Computed values

| Crystal | Space group | Theory | Result | measured |
|---|---|---|---|---|
| Cu3Rh3S8 | R-3m | DFT-r2SCAN | modulus of rigidity (G) 29.4 GPa; Young's modulus (Y) 81.0 GPa; negative ratio of transverse to axial strain 0.38; ρ 5.34 g/cm^3; bulk modulus 112 GPa; universal elastic anisotropy index 0.09 | - |
| YTe | P63/mmc | r²SCAN+rVV10 | modulus of rigidity (G) 32.7 GPa; Young's modulus (Y) 84.6 GPa; negative ratio of transverse to axial strain 0.30; ρ 6.20 g/cm^3; bulk modulus 68.5 GPa; universal elastic anisotropy index 1.7 | YTe (phase not stated): bulk modulus 67 GPa |
| NbFeGe2 | P4/nmm | DFT-r2SCAN | modulus of rigidity (G) 86.8 GPa; Young's modulus (Y) 220 GPa; negative ratio of transverse to axial strain 0.26; ρ 7.98 g/cm^3; bulk modulus 154 GPa; universal elastic anisotropy index 0.52 | - |
| CaLaRh4 | F-43m | DFT-r2SCAN | modulus of rigidity (G) 48.5 GPa; Young's modulus (Y) 131 GPa; negative ratio of transverse to axial strain 0.35; ρ 8.96 g/cm^3; bulk modulus 141 GPa; universal elastic anisotropy index 0.24 | - |
| TiV6W | Amm2 | DFT-r2SCAN | modulus of rigidity (G) 55.4 GPa; Young's modulus (Y) 149 GPa; negative ratio of transverse to axial strain 0.34; ρ 7.80 g/cm^3; bulk modulus 157 GPa; universal elastic anisotropy index 0.11 | - |
| La6Pt13Ga4 | Im-3m | DFT-r2SCAN | modulus of rigidity (G) 41.0 GPa; Young's modulus (Y) 112 GPa; negative ratio of transverse to axial strain 0.37; ρ 13.1 g/cm^3; bulk modulus 139 GPa; universal elastic anisotropy index 0.91 | - |
| Na3AgCu4O8 | C2/m | r²SCAN+U | modulus of rigidity (G) 30 GPa; Young's modulus (Y) 79 GPa | - |
| C5H7BrO2Pd | P-1 | r²SCAN+rVV10 | modulus of rigidity (G) 7.0 GPa; Young's modulus (Y) 17.8 GPa; negative ratio of transverse to axial strain 0.27; ρ 2.72 g/cm^3; bulk modulus 12.4 GPa; universal elastic anisotropy index 1.5 | - |
| Y3InS6 | R3 | DFT-r2SCAN | modulus of rigidity (G) 26 GPa; Young's modulus (Y) 71 GPa | - |
| TaVRh2 | P4/mmm | DFT-r2SCAN | modulus of rigidity (G) 103 GPa; Young's modulus (Y) 270 GPa; negative ratio of transverse to axial strain 0.31; ρ 12.3 g/cm^3; bulk modulus 232 GPa; universal elastic anisotropy index 0.86 | - |
| CoPd4Pt4 | I4/mmm | DFT-r2SCAN | modulus of rigidity (G) 76.8 GPa; Young's modulus (Y) 206 GPa; negative ratio of transverse to axial strain 0.34; ρ 15.8 g/cm^3; bulk modulus 217 GPa; universal elastic anisotropy index 0.74 | - |
| Mg2IrAl | P63/mmc | DFT-r2SCAN | modulus of rigidity (G) 45.3 GPa; Young's modulus (Y) 118 GPa; negative ratio of transverse to axial strain 0.31; ρ 6.39 g/cm^3; bulk modulus 99.3 GPa; universal elastic anisotropy index 0.16 | - |
| Ta2AlC | P63/mmc | DFT (LDA) | modulus of rigidity (G) 135 GPa; Young's modulus (Y) 334 GPa | shear modulus 121 GPa (polycrystal, experiment), Young's modulus 292 GPa (211 MAX phase) |
| TiMn2GaC2 | P63/mmc | DFT-r2SCAN | modulus of rigidity (G) 116 GPa; Young's modulus (Y) 283 GPa; negative ratio of transverse to axial strain 0.22; ρ 6.34 g/cm^3; bulk modulus 166 GPa; universal elastic anisotropy index 0.02 | - |
| ScGaTeO6 | P42nm | DFT-r2SCAN | modulus of rigidity (G) 101 GPa; Young's modulus (Y) 259 GPa | - |
| Sr2OsH6 | Fm-3m | DFT-r2SCAN | modulus of rigidity (G) 34.4 GPa; Young's modulus (Y) 85.1 GPa; negative ratio of transverse to axial strain 0.24; ρ 5.58 g/cm^3; bulk modulus 54.2 GPa; universal elastic anisotropy index 0.12 | - |
| CaRhIrGe2 | I-4m2 | DFT-r2SCAN | modulus of rigidity (G) 69.4 GPa; Young's modulus (Y) 175 GPa; negative ratio of transverse to axial strain 0.26; ρ 8.91 g/cm^3; bulk modulus 120 GPa; universal elastic anisotropy index 0.21 | - |
| Zr5N6 | Cmcm | DFT-r2SCAN | modulus of rigidity (G) 112 GPa; Young's modulus (Y) 289 GPa | - |
| MnRhPtAl | I-4m2 | DFT-r2SCAN | modulus of rigidity (G) 85.4 GPa; Young's modulus (Y) 224 GPa; negative ratio of transverse to axial strain 0.31; ρ 11.2 g/cm^3; bulk modulus 198 GPa; universal elastic anisotropy index 0.80 | - |
| KTlGeSe2S | C2/m | r²SCAN+rVV10 | modulus of rigidity (G) 9.4 GPa; Young's modulus (Y) 24.4 GPa; negative ratio of transverse to axial strain 0.30; ρ 4.84 g/cm^3; bulk modulus 19.4 GPa; universal elastic anisotropy index 3.3 | - |
| Li2CoF4 | Imma | r²SCAN+U | modulus of rigidity (G) 29 GPa; Young's modulus (Y) 75 GPa | - |
| HP-Bi2O3 | - | DFT-r2SCAN | modulus of rigidity (G) 32.8 GPa; Young's modulus (Y) 77.9 GPa; negative ratio of transverse to axial strain 0.19; ρ 9.64 g/cm^3; bulk modulus 41.5 GPa; universal elastic anisotropy index 0.22 | bulk modulus 32.8 GPa (equation of state from high-pressure diffraction); Bi2O3 (α (bismite), P21/c): density 9.371 g/cm³ (298 K, X-ray density); Bi2O3 (β (tetragonal)): Young's modulus 90 GPa (490 nm film on fused quartz, (021) oriented, nanoindentation) |
| Pr2PdGa12 | P4/nbm | DFT-r2SCAN | modulus of rigidity (G) 46.3 GPa; Young's modulus (Y) 116 GPa; negative ratio of transverse to axial strain 0.25; ρ 7.07 g/cm^3; bulk modulus 76.7 GPa; universal elastic anisotropy index 0.18 | - |
| Mn2C | Pnnm | DFT-r2SCAN | modulus of rigidity (G) 81 GPa | - |
| Ba3HfTa4O15 | Pc | DFT-r2SCAN | modulus of rigidity (G) 86.0 GPa; Young's modulus (Y) 219 GPa; negative ratio of transverse to axial strain 0.28; ρ 7.98 g/cm^3; bulk modulus 163 GPa; universal elastic anisotropy index 0.10 | - |
| Ag2HgSnS4 | I-42m | DFT-r2SCAN | modulus of rigidity (G) 14 GPa; Young's modulus (Y) 39 GPa | - |
| PbUO4 | Pbcm | DFT-r2SCAN | modulus of rigidity (G) 34.1 GPa; Young's modulus (Y) 90.2 GPa; negative ratio of transverse to axial strain 0.32; ρ 9.20 g/cm^3; bulk modulus 81.7 GPa; universal elastic anisotropy index 0.94 | - |
| Sr2IrZn6 | P-3m1 | DFT-r2SCAN | modulus of rigidity (G) 24.8 GPa; Young's modulus (Y) 64.8 GPa; negative ratio of transverse to axial strain 0.31; ρ 7.20 g/cm^3; bulk modulus 53.6 GPa; universal elastic anisotropy index 1.6 | - |
| Ti2RuRh | P4/mmm | DFT-r2SCAN | modulus of rigidity (G) 73.6 GPa; Young's modulus (Y) 199 GPa; negative ratio of transverse to axial strain 0.35; ρ 8.55 g/cm^3; bulk modulus 218 GPa; universal elastic anisotropy index 0.13 | - |
| CdGaSbTe | R3m | DFT-r2SCAN | modulus of rigidity (G) 23 GPa; Young's modulus (Y) 58 GPa | - |
| MgRu2O6 | P-31m | DFT-r2SCAN | modulus of rigidity (G) 64.9 GPa; Young's modulus (Y) 166 GPa; negative ratio of transverse to axial strain 0.28; ρ 5.44 g/cm^3; bulk modulus 123 GPa; universal elastic anisotropy index 0.35 | - |
| NaCl-type InP | - | DFT-r2SCAN | modulus of rigidity (G) 42.2 GPa; Young's modulus (Y) 109 GPa; negative ratio of transverse to axial strain 0.29; ρ 5.84 g/cm^3; bulk modulus 85.1 GPa; universal elastic anisotropy index 0.38 | bulk modulus 130 GPa (6-coordinate, high-pressure phase); InP (F-43m): shear modulus 34.3 GPa (isotropic average of measured elastic constants), Poisson's ratio 0.36, density 4.787 g/cm³ (300 K); InP (zincblende, F-43m): Young's modulus 93.8 GPa (isotropic polycrystal average) |